{"formula": "LiMgRhF6", "sg": "P42nm", "xc": "DFT (r2SCAN)", "Mg NQCC (absolute value) [MHz]": 2.82, "highest Mg NQR frequency [MHz]": 0.801, "electric field gradient Vzz at Rh [×10²¹ V/m²]": 3.10, "EFG asymmetry parameter η at the Rh site": 0.21}
{"formula": "Sr4GaBi", "sg": "C2/c", "xc": "DFT (r2SCAN)", "resistivity × MFP, worst axis [×10⁻¹⁶ Ω m²]": 267, "transport spin polarization Pt [%]": -3}
{"formula": "cubic caesium silver antimony chloride", "xc": "r²SCAN+rVV10", "highest Cl NQR frequency [MHz]": 12.9}
{"formula": "Sr2Ca2Sb2Se", "sg": "I4/mmm", "case": "at 1 GPa", "xc": "AM05", "calculated electronic band gap [eV]": 0.98}
{"formula": "KYIn2I5Cl", "sg": "P1", "xc": "DFT-PBEsol", "static relative permittivity": 11.0}
{"formula": "dimagnesium silicide", "sg": "Fm-3m", "case": "uniaxial ε_[111] = +2.4%, ε⊥ = 0", "xc": "PBEsol+D3(BJ)", "min. optical phonon freq. at Γ (imag. as negative) [cm-1]": 274.2}
{"formula": "PdGe64", "sg": "R-3m", "case": "F interstitial", "xc": "a hydrogen-like model (on r²SCAN's band mass)", "remark": "a hydrogen-like estimate", "acceptor transition level of the defect above the valence band maximum (HSE06) [eV]": 0.02, "depth of the deepest CTL from the closest band edge (HSE06 hybrid functional) [eV]": 0.02}
{"formula": "defect zinc blende Si3P4", "xc": "r²SCAN+D3(BJ)", "volume [A^3/atom]": 18.3}
{"formula": "TaBrCl4", "sg": "P-1", "xc": "r²SCAN+rVV10 shifted to the HSE06 gap", "static refractive index n(0)": 2.06, "ε∞": 4.23, "589 nm refractive index": 2.15, "long-wavelength birefringence": 0.090, "birefringence (λ = 589 nm)": 0.120, "Abbe no.": 15}
{"formula": "SrNiGe3", "sg": "Fmm2", "xc": "MACE-MPA-0 (machine-learned potential)", "highest Γ-point phonon frequency of the simulation cell [cm-1]": 223.7}
{"formula": "Ba3Pt2Sb3", "sg": "Cmcm", "xc": "r²SCAN+rVV10", "elastic constant C44 [GPa]": 29.9, "elastic constant C55 [GPa]": 32.4, "elastic constant C66 [GPa]": 16.8}
{"formula": "Ba2SiSe4", "sg": "P21/m", "xc": "an estimate of Ce³⁺'s light (r²SCAN+U ΔSCF and a learned potential's force constants)", "estimated Stokes shift for trivalent cerium [eV]": 0.07}
{"formula": "Mg4Co5Te3O18", "sg": "C2/c", "xc": "hybrid DFT (HSE06)", "largest magnitude of the magnetisation integrated over one Co-centred atomic sphere [Bohr magnetons]": 2.61}
{"formula": "Na4FeU3N8", "sg": "C2/m", "xc": "DFT (r2SCAN)", "volume [A^3/atom]": 14.1}
{"formula": "ZnTlF3", "sg": "Pm-3m", "xc": "HSE06+BSE", "exciton binding energy (lowest direct state) [eV]": 0.470, "BSE refractive index at 589 nm": 2.005}
{"formula": "Sr6CaZr(BO3)6", "sg": "R-3", "case": "electrons", "xc": "r²SCAN+SOC", "remark": "The electrons are so heavy that they may hop rather than move in bands, which the calculation assumes", "maximum PF/τ at 300 K [×10¹⁰ W/(m K² s)]": 2.1, "maximum PF/τ at 600 K [×10¹⁰ W/(m K² s)]": 1.8, "maximum PF/τ at 900 K [×10¹⁰ W/(m K² s)]": 1.4}
{"formula": "GdTi0.25V0.75O3", "sg": "Pnma", "case": "random mixed crystal", "xc": "hybrid DFT (HSE06)", "calculated electronic band gap [eV]": 1.25}
{"formula": "HgMn2SnCl8", "sg": "P2/m", "xc": "r²SCAN+U+rVV10 shifted to the HSE06 gap", "RI at 589 nm (vibration direction 12° from a)": 2.11, "refractive index nb at 589 nm": 2.11, "index of refraction at 589 nm for light polarized 12° from the c-axis": 2.13}
{"formula": "Na2CaIrO4", "sg": "P2/m", "xc": "hybrid DFT (HSE06)", "calculated lowest direct bandgap [eV]": 1.36}
{"formula": "Mn4AuC2As", "sg": "P-6m2", "case": "(11-20) surface, 4.4 Å film", "xc": "DFT-PBEsol", "magnetic moment [Bohr magnetons per atom]": 1.23}
{"formula": "Sb3AsNb4O16", "sg": "P1", "xc": "DFT (r2SCAN)", "static relative permittivity": 24.9}
{"formula": "Al4SnSiSe2", "sg": "I-4", "xc": "DFT-PBEsol", "remark": "doubtful", "electron effective mass m* [m0]": 0.34}
{"formula": "Mo contact on CdS(000-1)", "xc": "DFT (r2SCAN)", "interface energy [J m-2]": 0.852}
{"formula": "InSb3S6", "sg": "Cmc21", "xc": "r²SCAN+rVV10 shifted to the HSE06 gap", "calculated absorption onset energy minus bandgap [eV]": 0.04, "photon energy hν at the 10 per micron onset of direct absorption [eV]": 2.43, "direct absorption coefficient at 589 nm [per μm]": 1.9, "ideal PCE at 0.5 μm absorber thickness (direct transitions only) [%]": 20.9}